DFT results

At the r2SCAN level, ScMn6Sn2Ge4 (space group P6/mmm) shows a 3d-projected electron count per Sc site in the occupied bands of 2.0, a barycentre of the filled part of the Sc 3d band referenced to the Fermi energy of -2.11 eV, a 3d-projected electron count per Mn site in the occupied bands of 5.9, a barycentre of the filled part of the Mn 3d band referenced to the Fermi energy of -2.13 eV, a 5s-projected electron count per Sn site in the occupied bands of 1.4 and a barycentre of the filled part of the Sn 5s band referenced to the Fermi energy of -7.84 eV. According to r2SCAN, SrIrSi (space group P4/nmm) has an electronic density of states near the Fermi level (within about 0.2 eV) of 0.463 states/eV per atom. According to r²SCAN+U, the Ti 2p3/2 core level of ilmenite NiTiO3 (space group R-3) has a binding energy relative to the valence band maximum of 458.14 eV. At the r²SCAN+U level, MgCo2SbO6 (space group R3) (at a temperature of 600 K) shows a κL along a of 7.0 W/m-K, a lattice thermal conductivity along the b axis of 7.0 W/m-K and a lattice thermal conductivity along the c axis of 4.8 W/m-K. According to r2SCAN, rock-salt zirconium nitride(110) (terminated by a half-occupied layer of ZrN, with ZrN beneath) has an electron work function of 2.4 eV. In experiments on ZrN (Fm-3m), the work function is 3.9 eV. According to PBEsol, magnesium silicide (space group Fm-3m) (+1% isotropic strain within the (111) plane) has a cell volume per atom of 21 Å³ per atom. Experiment gives unstrained Mg2Si (Fm-3m) a volume of 21.22 Å³/atom (diffraction). According to DD-RSH-CAM, the point defect Zr_Sm in Sm3Au3Bi4 (space group I-43d) (remark: 4f levels left out) has an E(0/1+) - E_VBM of 0.60 eV and an E_CBM - E(0/1+) of 0.00 eV. According to r2SCAN, TbPS (space group Pnma) (at a temperature of 300 K) has a κL along a of 7.0 W/m-K, a lattice thermal conductivity along the b axis of 8.6 W/m-K and a lattice thermal conductivity along the c axis of 3.3 W/m-K. According to r2SCAN, the point defect Va_P^{×} in beta-quartz-type aluminum phosphate (in the phosphorus-rich limit) has a defect formation energy (no ionic relaxation) of 18.42 eV and a ΔM_tot of 1 μ_B. According to r2SCAN, Ac5Ta2O12 (space group C2/m) has an energy offset ΔE to the next same-spin valence band of 2.83 eV. At the r²SCAN+rVV10 with HSE06 band edges level, the point defect Ge_i in cesium hexachlorogermanate (space group Fm-3m) (in the growth limit that most favours this defect) (remark: further charges may be stable) shows a formation energy for EF in the middle of the band gap of -0.49 eV. According to r²SCAN+rVV10, Li2BiNpTe4 (space group P2/m) has an avg. Bader charge (Li) of 0.90 e, an avg. Bader charge (Bi) of 0.87 e, an avg. Bader charge (Np) of 1.66 e and an avg. Bader charge (Te) of -1.08 e.